## orthorhombic CaTiO₃
r2SCAN results
modulus of rigidity: 113 GPa
elastic modulus (E): 283 GPa
observed: shear modulus 106 GPa (ultrasonic interferometry)

## HfZrRh in I4mm
r2SCAN results
maximum ρλ over the transport axes: 16.4 ×10⁻¹⁶ Ω m²

## orthorhombic MnFeCo₂ in Imm2
r2SCAN results
ΔE_f: -0.14 eV per atom

## orthorhombic SmNiSn in Pnma
r2SCAN results
ΔE_f: -0.69 eV per atom

## Ca3La2Pt2 in C2/m
r2SCAN results
E_coh: 4.35 eV per atom
mass density: 6.02 g/cm^3
ΔE_f with SOC: -0.692 eV per atom

## rhombohedral Cm₂TeI₂ in R-3m
r2SCAN+rVV10 results
unscreened plasma frequency: 1.53 eV
v_F,rms: 2.91 ×10⁵ m/s
λ × ρ_0: 66.9 ×10⁻¹⁶ Ω m²
minimum plasma frequency: 0.18 eV
maximum plasma frequency: 1.87 eV
ρλ along the most favorable axis: 44.9 ×10⁻¹⁶ Ω m²

## tetragonal ZnBe(SeO₄)₂ in P-4
r2SCAN results
magnetic moment: 0.00 μ_B/atom

## monoclinic VCu in P2₁/m
r2SCAN results
logarithmic derivative of the magnetic moment with respect to volume: 2.39
inverse volume compressibility: 150 GPa

## monoclinic GaBNP in C2/m
r2SCAN+rVV10 results
remark: doubtful
hole effective mass m_h* harmonically averaged over directions: 0.449 mₑ

## monoclinic Zr₈Te₂S in C2/m
r2SCAN results
ε_2 at 0.5 eV excluding the intraband (Drude) term: 74
ε_2 at 0.75 eV excluding the intraband (Drude) term: 46
ε_2 at 1 eV excluding the intraband (Drude) term: 37
ε_2 at 1.25 eV excluding the intraband (Drude) term: 31
ε_2 at 1.5 eV excluding the intraband (Drude) term: 27
ε_2 at 2 eV excluding the intraband (Drude) term: 20

## orthorhombic NiTi₁₃Ge₂O₃₂ in Immm
r2SCAN+U results
modulus of rigidity: 120 GPa
elastic modulus (E): 308 GPa

## rhombohedral NaMo₃N₄ in R3m
r2SCAN with the coupling to phonons results
r2SCAN Sommerfeld coefficient: 13.07 mJ/(mol K²)

## a-Al₀.₄₂Ba₀.₃₄B₀.₂₄O₁.₁₂₂N₀.₁₃₉
r2SCAN+rVV10 results
remark: a learned potential made the glass
longitudinal acoustic velocity: 4.54 km s⁻¹
transverse speed of sound: 2.43 km s⁻¹

## hexagonal Y₃FeGa₃Sn₂ in P-62m
r2SCAN results
remark: metallic, and in good metals electrons carry most of the heat
Pugh's ratio B/G: 1.70
longitudinal sound velocity v_L: 4.48 km s⁻¹
transverse acoustic velocity: 2.57 km s⁻¹
Debye-averaged speed of sound: 2.85 km s⁻¹
Debye temperature (Θ_D): 305 K
lower limit of lattice thermal conductivity: 0.69 W/mK

## monoclinic CuGaTeS in Cc
PBEsol results
average volume per atom: 22.1 Å³/atom

## amorphous 60.5SiO₂–16.3B₂O₃–14GeO₂–9.3SrO (mol%)
r2SCAN+rVV10 results
remark: a learned potential made the glass; this method failed its lab check; its conductivities tend to be low
Allen–Feldman thermal conductivity κ_AF at 300 K: 0.671 W/mK
thermal diffusivity a (T = 300 K): 0.390 mm²/s

## triclinic CsTa₂(P₃O₁₀)(PO₄)₂ in P-1
r2SCAN results
shortest P–O distance: 1.46 angstrom
shortest Ta–O distance: 1.91 angstrom
shortest Cs–O distance: 3.13 angstrom

## (10-11) rhombohedral Rh₄Cu surface in R-3m, 9.2 Å thick film
r2SCAN results
vacuum work function: 4.77 eV

## tetragonal Ba₃Mn₂O₆ in I4/mmm
r2SCAN+U results
EFG tensor eigenvalue V_zz for Mn: -3.31 ×10²¹ V/m²
η_Q(Mn): 0.00
modulus of the manganese nuclear quadrupole coupling e²Qq/h: 26.4 MHz
highest NQR transition frequency for Mn: 7.92 MHz

## HoAl2 in Fd-3m
r2SCAN results
electronic density of states at the Fermi level N(E_F): 0.66 per eV per atom

## orthorhombic KMoF₆ in Immm
r2SCAN+U results
magnetic moment: 0.12 μ_B/atom

## monoclinic Li₆Ho(BO₃)₃ in P2₁/c, Mg(Ho) defect
r2SCAN with HSE06 band edges results
remark: further charges may be stable; 4f levels left out
(0/-) defect level above the top of the valence band: 1.85 eV
(0/-) defect level below the bottom of the conduction band: 4.74 eV

## tetragonal W₄Ni in I4/m
SevenNet-l3i5 (machine-learned potential) results
ΔE_f: 0.05 eV per atom

## rhombohedral Sr₇Sn(BO₃)₆ in R-3
r2SCAN results
ε_s: 11.2